Calculated properties

* Ta2Mo (space group P4/nmm): PBEsol+DMFT electronic heat capacity coefficient γ 6.531 mJ/(mol K²)
* CsCl-type CsI (space group Pm-3m), at 2 GPa: LDA mean linear thermal expansion coefficient at 300 K 23.40 10⁻⁶/K, mean Grüneisen parameter at 300 K 1.792, heat capacity at constant pressure at 300 K 51.28 J/(mol K), entropy at 298.15 K 108.68 J/(mol K) [expt.: CsI (CsCl type, Pm-3m) at ambient pressure: linear thermal expansion coefficient 48 10⁻⁶/K (single crystal); CsI (Pm-3m) at ambient pressure: Grüneisen parameter 2.01, heat capacity 51.9 J/(mol K) (298 K), standard entropy 123.1 J/(mol K) (298.15 K, evaluated compilation)]
* PtCu6Ga2 (space group C2/c): r2SCAN energy above hull 68 meV/atom, cohesive energy 4.00 eV/atom, states at Fermi level 0.30 per eV per atom, unenhanced Sommerfeld coefficient 6.30 mJ/(mol K²), density 10.35 g/cm³, formation energy with spin-orbit coupling -0.137 eV/atom
* Sn2PbSiO8 (space group C2/m): PBEsol lowest optical phonon at the zone centre (negative if imaginary) 87.85 cm⁻¹, mean linear thermal expansion coefficient at 300 K 5.614 10⁻⁶/K, mean Grüneisen parameter at 300 K 1.115, heat capacity at constant pressure at 300 K 222.0 J/(mol K), entropy at 298.15 K 212.9 J/(mol K)
* Fe3CoSi4 (space group R3): r2SCAN energy above hull 0.0 meV/atom, cohesive energy 5.01 eV/atom, states at Fermi level 0.40 per eV per atom, unenhanced Sommerfeld coefficient 7.60 mJ/(mol K²), density 6.52 g/cm³
* CeNiPH2 (space group P6_3/mmc, #194): r2SCAN energy above hull 0.0 meV/atom, cohesive energy 4.21 eV/atom, states at Fermi level 0.42 per eV per atom, unenhanced Sommerfeld coefficient 4.95 mJ/(mol K²), density 6.57 g/cm³
* Y2TiMoCSi2 (space group Cm), Cm order with 33% unlike pairs: PBEsol+DMFT electronic heat capacity coefficient γ 18.564 mJ/(mol K²)
* Sr2N (space group R-3m, #166): r²SCAN+rVV10 isochoric heat capacity (50 K) 22.5 J/(mol K), isochoric heat capacity (100 K) 45.0 J/(mol K), isochoric heat capacity (200 K) 63.0 J/(mol K), isochoric heat capacity (298 K) 69.0 J/(mol K), isochoric heat capacity (600 K) 73.2 J/(mol K), isochoric heat capacity (1000 K) 74.1 J/(mol K)
* Zr2Se (space group Pnnm, #58): r2SCAN energy above hull 0.0 meV/atom, cohesive energy 5.69 eV/atom, states at Fermi level 0.60 per eV per atom, unenhanced Sommerfeld coefficient 4.26 mJ/(mol K²), density 7.14 g/cm³
* WIr5Ga4 (space group P4/mmm, #123): r2SCAN energy above hull 66 meV/atom, cohesive energy 5.89 eV/atom, states at Fermi level 0.34 per eV per atom, unenhanced Sommerfeld coefficient 7.9 mJ/(mol K²), density 16.82 g/cm³, formation energy with spin-orbit coupling -0.372 eV/atom
* Sr2PdCuGa4 (space group Amm2, #38): r2SCAN energy above hull 42 meV/atom, cohesive energy 3.41 eV/atom, states at Fermi level 0.41 per eV per atom, unenhanced Sommerfeld coefficient 7.68 mJ/(mol K²), density 6.07 g/cm³
* AgNiAlF6 (space group P-31c, #163): r²SCAN+U vibrational entropy (50 K) 23.4 J/(mol K), vibrational entropy (100 K) 65.7 J/(mol K), vibrational entropy (200 K) 146.7 J/(mol K), vibrational entropy (298 K) 214.2 J/(mol K), vibrational entropy (600 K) 353.7 J/(mol K), vibrational entropy (1000 K) 464.4 J/(mol K)
* NiTlSe (space group C2/m, #12): PBEsol+DMFT electronic heat capacity coefficient γ 2.625 mJ/(mol K²)
* stannite-type Cu2CdGeTe4: r²SCAN+rVV10, quasi-harmonic to first order, at constant pressure, with the electrons' part, if any heat capacity at constant pressure at 300 K by r2SCAN 194.4 J/(mol K)
* Sc6Ru5Sb (space group Immm, #71): r2SCAN energy above hull 0.0 meV/atom, cohesive energy 5.50 eV/atom, states at Fermi level 0.33 per eV per atom, unenhanced Sommerfeld coefficient 9.2 mJ/(mol K²), density 7.22 g/cm³, formation energy with spin-orbit coupling -0.652 eV/atom
* Cs2LiAl3F12 (space group R-3m): r2SCAN vibrational entropy (50 K) 50 J/(mol K), vibrational entropy (100 K) 131 J/(mol K), vibrational entropy (200 K) 290 J/(mol K), vibrational entropy (298 K) 421 J/(mol K), vibrational entropy (600 K) 697 J/(mol K), vibrational entropy (1000 K) 916 J/(mol K)